{"compound": "delafossite AgScO2", "space_group": "R-3m, #166", "method": "DFT (r2SCAN)", "bulk modulus B [GPa]": 137}
{"compound": "Rb2SeS", "space_group": "Cmcm, #63", "method": "r2SCAN+rVV10", "bulk modulus B [GPa]": 18}
{"compound": "TiTaMo2", "space_group": "Fm-3m", "method": "DFT (r2SCAN)", "bulk modulus B [GPa]": 209}
{"compound": "LaGaOSe2", "space_group": "Pbcm, #57", "method": "DFT-PBEsol", "bulk modulus B [GPa]": 76}
{"compound": "CoInF6", "space_group": "R-3, #148", "method": "DFT (r2SCAN)", "bulk modulus B [GPa]": 29}
{"compound": "Ca2Pd3PtGe4", "space_group": "P-4m2, #115", "method": "DFT (r2SCAN)", "bulk modulus B [GPa]": 102}
{"compound": "La2CoS", "space_group": "Cmcm", "method": "r2SCAN+rVV10", "bulk modulus B [GPa]": 61}
{"compound": "AlB2-type VB2", "space_group": "P6/mmm", "method": "SCAN", "bulk modulus B [GPa]": 303, "lab value": "bulk modulus 262 GPa (high-pressure X-ray diffraction)"}
{"compound": "ZrTi2Rh2In3", "space_group": "Amm2, #38", "method": "DFT (r2SCAN)", "bulk modulus B [GPa]": 131}
{"compound": "Bi2MgTe4", "space_group": "R-3m, #166", "method": "r2SCAN+rVV10", "bulk modulus B [GPa]": 32}
{"compound": "Ti2AuC", "space_group": "R-3m, #166", "method": "DFT (r2SCAN)", "bulk modulus B [GPa]": 171}
{"compound": "Th3Bi2N2", "space_group": "C2/m", "method": "DFT (r2SCAN)", "bulk modulus B [GPa]": 84}
{"compound": "SrLaPS", "space_group": "R3m, #160", "method": "r2SCAN+rVV10", "bulk modulus B [GPa]": 62}
{"compound": "Cu3InO6", "space_group": "Cmmm", "method": "r2SCAN+U", "bulk modulus B [GPa]": 187}
{"compound": "Ba3Al2SnGe", "space_group": "Imm2, #44", "method": "DFT (r2SCAN)", "bulk modulus B [GPa]": 35}
{"compound": "MnNH·NH3", "space_group": "P21/c, #14", "method": "r2SCAN+rVV10", "bulk modulus B [GPa]": 22}
{"compound": "SrPd4B", "space_group": "P6/mmm", "method": "DFT (r2SCAN)", "bulk modulus B [GPa]": 124}
{"compound": "Ba6Ir2Au", "space_group": "P-31m, #162", "method": "DFT (r2SCAN)", "bulk modulus B [GPa]": 21}
{"compound": "tetrataenite (NiFe)", "method": "PET-OMat-S (machine-learned potential)", "bulk modulus B [GPa]": 172}
{"compound": "Ti4MoBi2", "space_group": "I4/mcm", "method": "DFT (r2SCAN)", "bulk modulus B [GPa]": 79}
{"compound": "HfIrPdZn", "space_group": "I-4m2", "method": "DFT (r2SCAN)", "bulk modulus B [GPa]": 197}
{"compound": "Y3SeS2", "space_group": "P-3m1, #164", "method": "PET-OMAD-S (machine-learned potential)", "bulk modulus B [GPa]": 91}
{"compound": "Ba12Pt5Ag", "space_group": "C2/m, #12", "method": "r2SCAN+rVV10", "bulk modulus B [GPa]": 15}
{"compound": "Cu4Te2SeS", "space_group": "I-42m, #121", "method": "DFT (r2SCAN)", "bulk modulus B [GPa]": 73}
{"compound": "Sc2TiAl9", "space_group": "P4/mmm", "method": "DFT (r2SCAN)", "bulk modulus B [GPa]": 101}
{"compound": "Pd5Ni7", "space_group": "Cmmm, #65", "method": "MACE-MPA-0 (machine-learned potential)", "bulk modulus B [GPa]": 180}
{"compound": "LaYCo2O6", "space_group": "Pmc21, #26", "method": "r2SCAN+U", "bulk modulus B [GPa]": 204}
{"compound": "PtAg2CuAl4", "space_group": "P3m1, #156", "method": "DFT-PBEsol", "bulk modulus B [GPa]": 129}
{"compound": "rubidium calcium trifluoride", "space_group": "Pm-3m, #221", "method": "MS2", "bulk modulus B [GPa]": 52, "lab value": "bulk modulus 50 GPa (295 K, high-pressure neutron powder diffraction)"}
{"compound": "ErBi2O4I", "space_group": "P4/mmm, #123", "method": "DFT (r2SCAN)", "bulk modulus B [GPa]": 75}
{"compound": "MgLuScIn", "space_group": "F-43m, #216", "method": "PET-OMAD-S (machine-learned potential)", "bulk modulus B [GPa]": 58}
{"compound": "Mg4Co3PtSb4", "space_group": "P-43m, #215", "method": "DFT-PBEsol", "bulk modulus B [GPa]": 100}